* Au₃CuY₄ (space group #25): DFT (r2SCAN) volume 23.3 Å³ per atom
* Ag₂S₄SnZn (space group #42): MACE-MPA-0 (machine-learned potential) volume 23.6 Å³ per atom
* rock-salt SrO (space group Fm-3m): DFT (r2SCAN) volume 17.2 Å³ per atom [expt.: volume = 14.99 Å³/atom (diffraction)]
* As2SSe2 (space group R-3m), +1.5% biaxial strain in the (0001) plane: rVV10 volume 23.6 Å³ per atom
* Y6Ag5Sn (space group Immm): DFT (r2SCAN) volume 24.4 Å³ per atom
* C₁₉H₁₄F₆N₂ (space group #2), at 0.5 GPa: PET-MAD-S 1.6+D3(BJ) (machine-learned potential) volume 9.7 Å³ per atom [expt.: C19H14F6N2 (P-1) at ambient pressure: volume = 10.38 Å³/atom (90 K, diffraction)]
* AsCu₃S₃Se (space group #8), -1.5% (010) biaxial strain: MACE-MPA-0 (machine-learned potential) volume 19.1 Å³ per atom
* CsAu (space group P63/mmc): DFT (r2SCAN) volume 40.4 Å³ per atom [expt.: CsAu (Pm-3m): volume = 38.60 Å³/atom (293 K, diffraction)]
* Pd₅Sr (space group #191): DFT (r2SCAN) volume 18.6 Å³ per atom [expt.: volume = 18.37 Å³/atom (diffraction)]
* As₃GaIn₃Sb (space group #8): PET-MAD-S 1.6+D3(BJ) (machine-learned potential) volume 28.1 Å³ per atom
* Mg₄SSeTe₂ (space group #6): SevenNet-l3i5 (machine-learned potential) volume 29.5 Å³ per atom
* Ga₅Pd₃Y₂ (space group #72): DFT (r2SCAN) volume 18.2 Å³ per atom